Formula; Space group; Case; Method; Result; observed
ScInAl2N4; R3m; -; DFT (PBEsol); birefringence (extraordinary less ordinary index) -0.003; -
LiCo2Se4; P-3m1; -; isotropic Eliashberg theory in PBEsol; superconducting temperature by isotropic Eliashberg theory 0.0 K; -
GdPtSi; I41md; -; r2SCAN meta-GGA; "energy given off on taking up O2 10.27 eV per molecule; mass that the first step takes up as O2 3.2 %"; -
rock-salt NaCl; Fm-3m; at 4 GPa; AM05; volume 20.2 Å³ per atom; NaCl (Fm-3m) at ambient pressure: volume 21.99 Å³/atom (293 K, diffraction)